SrCu2SiS4 in I222
functional: DFT (r2SCAN)
m_e* along c: 0.37 mₑ
a-axis electron effective mass: 0.49 mₑ
electron effective mass m_e* along the b direction: 0.59 mₑ

tetragonal La2 Mg1 Ni1 in P4/mmm
functional: DFT (r2SCAN)
ρλ product along the least favorable axis: 23.3 ×10⁻¹⁶ Ω m²

trigonal F9 Mn1 Ti2 in P-3m1
functional: PET-OMat-S (machine-learned potential)
Hill shear modulus: 34.38 GPa
Young's modulus (Voigt–Reuss–Hill average): 90.43 GPa
elastic tensor component C11: 129.3 GPa
elastic tensor component C12: 43.67 GPa
elastic tensor component C13: 69.94 GPa
elastic tensor component C33: 107.7 GPa

monoclinic ordered Rb0.5K0.5BeCl3 in C2/c
functional: r2SCAN+rVV10
electron effective mass m_e* at 21° from c: 0.43 mₑ
effective mass of electrons in the plane perpendicular to that direction: 0.52 mₑ

monoclinic Au1 Ca1 Zn11 in C2/m
functional: DFT (r2SCAN)
unscreened plasma energy of the conduction electrons: 6.10 eV
minimum unscreened plasma energy over polarizations: 5.42 eV
lowest plasmon frequency: 11.61 eV
localized surface plasmon resonance quality factor −ε_1/ε_2 at 633 nm: 0.65
α_s (opaque sample): 24 %
light transmittance τ_v of a 10 nm layer: 17 %

trigonal Al4 N1 P2 Sb1 in P3m1
functional: r2SCAN+SOC
formation energy: -0.46 eV per atom

hexagonal Ga2 La6 Pt1 in P-62m
functional: DFT (r2SCAN)
mean Bader atomic volume of lanthanum: 27.3 Å³
mean Bader atomic volume of platinum: 35.2 Å³
mean Bader atomic volume of gallium: 33.8 Å³

Ca4GeSe5 in I4, at 300 K
functional: r2SCAN+rVV10
lattice thermal conductivity κ_L: 2.4 W/mK
isotopically pure lattice thermal conductivity: 2.5 W/mK
lattice thermal conductivity at a grain size of 100 nm: 1.9 W/mK
lattice thermal diffusivity: 1.6 mm²/s
heat capacity at constant volume (C_v): 1.56 MJ/(m³ K)
mode-heat-capacity-weighted average anharmonic linewidth as a percentage of frequency: 7.0

tetragonal Ga1 Mg1 Pt2 Sr1 in I-4m2
functional: DFT (r2SCAN)
unscreened plasma energy of the conduction electrons: 5.20 eV
minimum unscreened plasma energy over polarizations: 5.14 eV
lowest plasmon frequency: 12.17 eV
localized surface plasmon resonance quality factor −ε_1/ε_2 at 633 nm: 0.38
α_s (opaque sample): 38 %
light transmittance τ_v of a 10 nm layer: 37 %

C14H8N2Se3 in Pca21, at 8 GPa
functional: DSH
remark: doubtful: differences from other cells or methods may come from unequal k-meshes, smearings or other settings
calculated min. direct gap: 2.105 eV

tetragonal Au3 Ba2 Bi4 Zn1 in P-4m2
functional: r2SCAN+rVV10
lightness in the CIE L*a*b* color space: 76
a*: 0.00
b*: 0.00
chroma C*: 1

delafossite AgAlO2 in R-3m, Al self-interstitial, in equilibrium with the host's decomposition products
functional: r2SCAN with HSE06 band edges
remark: further charges may be stable
formation energy at the VBM for charge state +3: 4.49 eV
formation energy at the VBM for charge state +2: 5.13 eV
formation energy at the VBM for charge state +1: 6.28 eV

monoclinic Ca3 Ga7 Pt4 in C2/m
functional: DFT (r2SCAN)
mean Bader atomic volume of calcium: 13.0 Å³
mean Bader atomic volume of platinum: 26.2 Å³
mean Bader atomic volume of gallium: 16.5 Å³

C2HgN2 in I-42d, at 1.5 GPa
functional: r2SCAN+D3(BJ)
calculated bandgap energy: 4.88 eV

MgZnSe2 in Pmc21
functional: DFT (r2SCAN)
net magnetization: 0.00 μB per atom

alpha-Si3N4 in P31c, +4.5% biaxial strain in the (11-20) plane, other dimensions held
functional: HSEsol
calculated min. direct gap: 5.664 eV
measured: unstrained Si3N4 (P31c): optical gap 5.6 eV (powder, diffuse reflectance edge)